Simulation summary

r²SCAN+rVV10 run on C₂₆H₄₈Cl₂P₂Pd (P1, no. 1) finished: energy above hull = 45 meV/atom, cohesive energy = 4.34 eV/atom, density = 1.50 g/cm³
r2SCAN meta-GGA run on CoFeCrGe (Imm2, no. 44) finished: formation energy = 0.05 eV per atom
r2SCAN meta-GGA run on SrPdBN (P4/nmm) finished: wavelength (dip in reflectance) = 470 nm, reflectance (dip in reflectance) = 30 %
r²SCAN+DMFT at 600 K with a fixed double counting, paramagnetic run on GaMn₃ZrSc (P6₃mc, no. 186), double counting: fixed, bands: r2scan, kelvin: 600 finished: paramagnet's gap by DMFT = 0.0 eV, lasting local moment by DMFT = 1.54 μB, instantaneous local moment by DMFT = 2.56 μB
r2SCAN meta-GGA run on Cu₃Ni₂Y₂ (C2/m, no. 12) finished: computed band gap = 0.00 eV
DFT-LDA run on scheelite-type NaO4I (I41/a), -0.5% biaxial strain in the (001) plane finished: volume = 12.9 Å³ per atom [experiment: unstrained NaO4I (I41/a): volume 14.18 Å³/atom (diffraction)]
r2SCAN meta-GGA run on Y4O5Te (P-3m1), (10-10) surface finished: surface energy = 0.82 J/m²
r2SCAN meta-GGA run on ErRu2Si2 (I4/mmm) finished: reflectance (450 nm) = 39 %, reflectance (550 nm) = 46 %, reflectance (633 nm) = 46 %, reflectance (650 nm) = 46 %
r2SCAN meta-GGA run on InNi₄La₂Si₃ (P-4m2, no. 115) finished: plasma frequency = 4.09 eV, rms Fermi velocity = 4.02 ×10⁵ m/s, resistivity times mean free path = 12.9 ×10⁻¹⁶ Ω m², lowest plasma frequency = 3.16 eV, highest plasma frequency = 4.48 eV, resistivity times mean free path along best axis = 10.3 ×10⁻¹⁶ Ω m²
r2SCAN meta-GGA run on GaInO₂(0001) surface (R-3m, no. 166) finished: surface energy = 0.54 J/m²
r2SCAN meta-GGA run on Mg₄Sc (I4/mmm, no. 139) finished: absorption of a small sphere in water (400 to 700 nm) = 11 μm²/μm³, absorption of a small sphere in water (700 to 1350 nm) = 3.5 μm²/μm³
r²SCAN+rVV10 run on Bi₂RhLa (I4/mmm, no. 139) finished: states at Fermi level with spin-orbit coupling = 0.63 per eV per atom
r²SCAN+U run on CdV₂O₁₀P₂ (Fdd2, no. 43) finished: mean Bader basin volume (Cd) = 14.8 Å³, mean Bader basin volume (V) = 7.2 Å³, mean Bader basin volume (P) = 2.7 Å³, mean Bader basin volume (O) = 13.0 Å³
DFT (PBEsol) run on Na₂H₂ClF₃ (Pm, no. 6), +4.5% biaxial strain in the (001) plane finished: energy relative to the unstrained cell = 6.279 meV/atom, mean in-plane stress, positive in tension = 1.383 GPa
r²SCAN+U+rVV10 run on TiK₃Br₆ (P2₁/c, no. 14) finished: net magnetic moment = 0.10 μB per atom
r2SCAN meta-GGA run on PbAgPr (P6₃mc, no. 186) finished: volume = 26.8 Å³ per atom
DFT (PBEsol) run on PdAu2Zn (I-4m2) (remark: without LO-TO splitting) finished: highest zone-center phonon frequency = 177 cm⁻¹
r2SCAN meta-GGA run on SnLaS₃ (Pnma, no. 62) finished: field gradient Vzz (La) = 2.66 ×10²¹ V/m², field gradient's asymmetry (La) = 0.83, quadrupole coupling size (La) = 13.3 MHz, highest NQR line (La) = 2.63 MHz, field gradient Vzz (Sn) = -6.31 ×10²¹ V/m², field gradient's asymmetry (Sn) = 0.47
r2SCAN meta-GGA run on LaFe4P12 (Im-3) finished: unscreened plasma energy of free electrons = 1.60 eV, lowest plasmon = 22.99 eV, sunlight absorbed by an opaque piece = 57 %, daylight through a 10 nm film = 22 %, mean interband ε2 from 800 to 2500 nm = 3.6
r²SCAN+rVV10 with HSE06 band edges run on MAX-phase Ti₂AlN(0001) contact on orthorhombic BaCO₃(100) (remark: this method failed a lab check: a barrier's change between two metals on one substrate) finished: electron barrier = 2.05 eV, hole barrier = 4.22 eV
r2SCAN meta-GGA run on Sn₃Ca₂O₈ (R-3m, no. 166) finished: shear modulus = 56 GPa, Young's modulus = 145 GPa
r2SCAN meta-GGA run on InPt₄B (C2/c, no. 15) finished: absorption of a small sphere in water (400 to 700 nm) = 20 μm²/μm³, absorption of a small sphere in water (700 to 1350 nm) = 5.9 μm²/μm³
HSE06 + spin-orbit coupling run on NaMgH3 (Pnma), holes finished: Seebeck coefficient at 600 K (doping 1e+18 per cm³) = 640 μV/K, Seebeck coefficient at 600 K (doping 1e+19 per cm³) = 443 μV/K, Seebeck coefficient at 600 K (doping 1e+20 per cm³) = 256 μV/K, Seebeck coefficient at 600 K (doping 1e+21 per cm³) = 134 μV/K
HSE06 hybrid DFT run on hexagonal perovskite barium nickelate, -1% uniaxial strain along [0001] finished: lowest optical phonon at the zone centre (negative if imaginary) = 25.73 cm⁻¹